DFT-r2SCAN gives niobium replacing vanadium (Nb(V)) (site 1 of 4) in V2O3F3 (P1) (substitution level 1/12) a unit-cell parameter a of 5.173 Å, a b lattice parameter of 5.270 Å, a c-axis lattice parameter of 8.939 Å, an avg. dopant–NN distance (5 neighbors) of 1.930 Å and a relative variation of the volume per atom of 1.027 %.
DFT-r2SCAN gives zirconium replacing niobium (Zr(Nb)) in Nb6RhAu (Pm-3) (substitution level 1/24) a unit-cell parameter a of 5.193 Å, an avg. dopant–NN distance (14 neighbors) of 3.042 Å and a relative variation of the volume per atom of 0.660 %.
DFT-r2SCAN predicts that antimony replacing molybdenum (Sb(Mo)) in TaMoN (P4/nmm) (6.25% Sb doping) has a unit-cell parameter a of 3.067 Å, a c-axis lattice parameter of 7.926 Å, an average nearest-neighbor distance at the doped site of 2.621 Å and a relative variation of the volume per atom of 0.788 %.
HSE06+D3 predicts that InGaSSe (R3m) (-1.6% equibiaxial strain in (0001)) has a unit-cell parameter a of 3.739 Å, a c-axis lattice parameter of 49.96 Å, a D_calc of 4.868 g/cm^3, an avg. NN distance rNN of 2.474 Å, a minimum first-shell coordination distance d_min of Ga of 2.376 Å and a maximum distance from Ga to its first-shell neighbors of 2.628 Å.
DFT-r2SCAN gives W substituting for Bi in La4BiAs2Se (P2/m) (1 in 4) a unit-cell parameter a of 7.683 Å, a b lattice parameter of 4.425 Å, a c-axis lattice parameter of 7.699 Å, an avg. dopant–NN distance (6 neighbors) of 2.953 Å and a relative variation of the volume per atom of -1.002 %.
DFT-PBEsol gives U2Pd2Sn (P4/mbm) a unit-cell parameter a of 7.421 Å, a c-axis lattice parameter of 3.823 Å, a D_calc of 12.74 g/cm^3 and an avg. NN distance rNN of 2.816 Å. Measurements on U2Pd2Sn (P4/mbm) find a = 7.603 Å (X-ray diffraction).
DFT-r2SCAN gives SrAg2GaSi (C2) a unit-cell parameter a of 6.221 Å, a b lattice parameter of 11.03 Å, a c-axis lattice parameter of 4.260 Å, a D_calc of 6.247 g/cm^3, an avg. NN distance rNN of 2.734 Å and a mean nearest-neighbour (NN) distance of silicon for a coordination number of 8 of 2.882 Å.
DFT-r2SCAN gives SrCaO2 (I41/amd) (uniaxial strain ε = +1.5% along [110]) a unit-cell parameter a of 5.028 Å, a c-axis lattice parameter of 9.897 Å, a D_calc of 4.240 g/cm^3, an avg. NN distance rNN of 2.411 Å, a minimum first-shell coordination distance d_min of Sr of 2.516 Å and a maximum distance from Sr to its first-shell neighbors of 2.573 Å.
r²SCAN+D3(BJ) gives CH7N7O4 (Pc) (+2.4% biaxial strain in the (001) plane) a unit-cell parameter a of 3.470 Å, a b lattice parameter of 7.455 Å, a c-axis lattice parameter of 13.45 Å, a D_calc of 1.734 g/cm^3, an avg. NN distance rNN of 1.116 Å and a minimum first-shell coordination distance d_min of H of 1.007 Å. As measured, CH7N7O4 (Pc) has a = 3.599 Å (single crystal, 293 K, single-crystal X-ray diffraction, on the paper's own axes).
DFT-r2SCAN gives SrHN (Cmcm) a unit-cell parameter a of 5.208 Å, a b lattice parameter of 6.320 Å, a c-axis lattice parameter of 5.464 Å, a D_calc of 3.791 g/cm^3, an avg. NN distance rNN of 1.503 Å and a mean nearest-neighbour (NN) distance of strontium for a coordination number of 10 of 2.728 Å.
DFT-HSE06 gives Ga3BP4 (P-4m2) a unit-cell parameter a of 3.669 Å, a c-axis lattice parameter of 10.68 Å, a D_calc of 3.971 g/cm^3, an avg. NN distance rNN of 2.244 Å, a minimum first-shell coordination distance d_min of Ga of 2.320 Å and a maximum distance from Ga to its first-shell neighbors of 2.332 Å.
DFT-r2SCAN gives half-Heusler LuNiSb (F-43m) (pressure: 12 GPa) a unit-cell parameter a of 6.035 Å, a D_calc of 10.74 g/cm^3, an avg. NN distance rNN of 2.613 Å, a minimum first-shell coordination distance d_min of Lu of 2.613 Å, a maximum distance from Lu to its first-shell neighbors of 2.613 Å and a (V − V0)/V0 of -8.842 %. Experiment gives LuNiSb (F-43m) at ambient pressure a = 6.226 Å (295 K, powder X-ray diffraction).
DFT-PBEsol gives MgLa2CoCd (P4/mmm) a unit-cell parameter a of 5.101 Å, a c-axis lattice parameter of 5.060 Å, a D_calc of 5.971 g/cm^3, an avg. NN distance rNN of 2.751 Å and a mean nearest-neighbour (NN) distance of lanthanum for a coordination number of 2 of 2.551 Å.
DFT-r2SCAN predicts that sulfur replacing selenium (S(Se)) in Sc3SiSe2 (Immm) (25% S doping) has a unit-cell parameter a of 3.833 Å, a b lattice parameter of 5.410 Å, a c-axis lattice parameter of 11.60 Å, an avg. dopant–NN distance (6 neighbors) of 2.692 Å and a relative variation of the volume per atom of -2.229 %.
DFT-PBEsol predicts that calcium replacing magnesium (Ca(Mg)) in MgCeNi4 (F-43m) (substitution level 1/8) has a unit-cell parameter a of 6.943 Å, an avg. dopant–NN distance (16 neighbors) of 2.944 Å and a relative variation of the volume per atom of 0.735 %.
r²SCAN+rVV10 predicts that C6H6Cl6FeO9Ru2 (P-1) (pressure: 1 GPa) has a unit-cell parameter a of 6.559 Å, a b lattice parameter of 11.54 Å, a c-axis lattice parameter of 12.22 Å, a D_calc of 2.630 g/cm^3, an avg. NN distance rNN of 1.408 Å and a minimum first-shell coordination distance d_min of H of 0.975 Å. When C6H6Cl6FeO9Ru2 (P-1) is measured, a = 6.91, b = 11.773, c = 12.556 Å (single crystal, 120 K, single-crystal X-ray diffraction, on the paper's own axes).
DFT-PBEsol predicts that CdZnSeTe (Pmm2) has a unit-cell parameter a of 4.250 Å, a b lattice parameter of 4.300 Å, a c-axis lattice parameter of 6.087 Å, a D_calc of 5.738 g/cm^3 and an avg. NN distance rNN of 2.559 Å.
r²SCAN+D3(BJ) gives C9H5N (P-1) (+3% equibiaxial strain in (010)) a unit-cell parameter a of 3.873 Å, a b lattice parameter of 8.745 Å, a c-axis lattice parameter of 10.46 Å, a D_calc of 1.241 g/cm^3, an avg. NN distance rNN of 1.147 Å and a minimum first-shell coordination distance d_min of H of 1.077 Å.
DFT-r2SCAN predicts that MgZnGe3O8 (Cm) has a unit-cell parameter a of 9.845 Å, a b lattice parameter of 5.691 Å, a c-axis lattice parameter of 4.906 Å and a lattice angle β of the conventional cell of 101.8 degrees.
r²SCAN+rVV10 predicts that TaTiPtSe6 (Cm) (pressure: 2 GPa) has a unit-cell parameter a of 13.21 Å, a b lattice parameter of 3.568 Å, a c-axis lattice parameter of 8.524 Å, a D_calc of 7.723 g/cm^3, an avg. NN distance rNN of 2.512 Å and a minimum first-shell coordination distance d_min of Ti of 2.512 Å.
DFT-r2SCAN predicts that V2CSb (P63/mmc) (+1.5% equibiaxial strain in (0001)) has a unit-cell parameter a of 3.225 Å, a c-axis lattice parameter of 12.26 Å, a D_calc of 7.088 g/cm^3, an avg. NN distance rNN of 2.269 Å, a minimum first-shell coordination distance d_min of V of 2.082 Å and a maximum distance from V to its first-shell neighbors of 2.082 Å.
DFT-PBEsol gives FeNi3S4 (P-43m) a unit-cell parameter a of 5.038 Å, a D_calc of 4.677 g/cm^3, an avg. NN distance rNN of 2.162 Å, a minimum first-shell coordination distance d_min of Fe of 2.155 Å and a maximum distance from Fe to its first-shell neighbors of 2.155 Å.
revPBE+D3 predicts that MnPSe3 (R-3) (remark: D3 may have made this false) has a unit-cell parameter a of 6.243 Å and a c-axis lattice parameter of 18.887 Å. In the lab, it shows a = 6.38 Å.
DFT-HSE06 predicts that selenium replacing silicon (Se(Si)) in low cristobalite (SiO2) (substitution level 1/8) has a unit-cell parameter a of 4.965 Å, a c-axis lattice parameter of 7.371 Å, an avg. dopant–NN distance (4 neighbors) of 1.809 Å and a relative variation of the volume per atom of -0.358 %.